First-principles data

| Formula | Symmetry | System | Functional | Remark | Highest Γ-point phonon frequency [cm-1] | experiment |
|---|---|---|---|---|---|---|
| BeB2S4 | #82 | - | r2SCAN meta-GGA | without LO-TO splitting | 707 | - |
| Nb2TaC3 | P-3m1 | - | PET-OMAD-S (machine-learned potential) | without LO-TO splitting | 666 | - |
| Na3SeO4F | #215 | - | r2SCAN meta-GGA | without LO-TO splitting | 882 | - |
| NaSnBr3 | P63 | - | r²SCAN+rVV10 | without LO-TO splitting | 204 | - |
| dicalcium nitride | #166 | - | revPBE | without LO-TO splitting | 396 | - |
| indium arsenide | - | at 4.5 GPa | DFT (PBE) | without LO-TO splitting | 220 | InAs (zincblende, F-43m) at ambient pressure: highest zone-centre phonon = 217.4 cm⁻¹ (300 K, polarized micro-Raman) |
| rock-salt yttrium monoselenide | - | - | SevenNet-0 (machine-learned potential) | without LO-TO splitting | 178 | - |
| Sc2O2Se | P63/mmc | - | r2SCAN meta-GGA | without LO-TO splitting | 629 | - |
| cubic antiperovskite Ba3NBi | - | - | PET-OMAD-S (machine-learned potential) | without LO-TO splitting | 106 | - |
| LiKTe | #129 | at 4 GPa | DFT (PBEsol) | without LO-TO splitting | 380 | - |
| erbium orthovanadate | #88 | - | r2SCAN meta-GGA | without LO-TO splitting | 849 | ErVO4 (I41/amd): highest zone-centre phonon = 890 cm⁻¹ (Raman) |
| ZnCSe3 | #167 | - | MACE-MPA-0 (machine-learned potential) | without LO-TO splitting | 656 | - |